Simulation summary

r²SCAN gives SrWN3 (P1) a calculated band gap of 1.34 eV. HSE predicts that LuAcS₃ (lutetium actinium sulfide) (Pnma) has a calculated band gap of 1.51 eV. r²SCAN+D4 predicts that orthorhombic Ag2SO4 (Fddd) has a calculated band gap of 1.70 eV. In the lab, it shows an optical gap of 3.86 eV (at room temperature, by diffuse reflectance, on a polycrystalline sample). GGA-PBE gives TaNb₃C₄ (tantalum niobium carbide) (Pm3̄m) a calculated band gap of 0.00 eV. r²SCAN predicts that Li7GaSi2 (Amm2) has a calculated band gap of 0.00 eV. DD-r²SCANH predicts that scandium carbodiimide (P6₃/mcm) has a calculated band gap of 4.75 eV. HSE predicts that Bi₂TmO₄Br (P4/mmm) (remark: 4f levels left out) has a calculated band gap of 2.30 eV. GW (G0W0@PBE) predicts that LT-PtTiGe has a calculated band gap of 1.28 eV.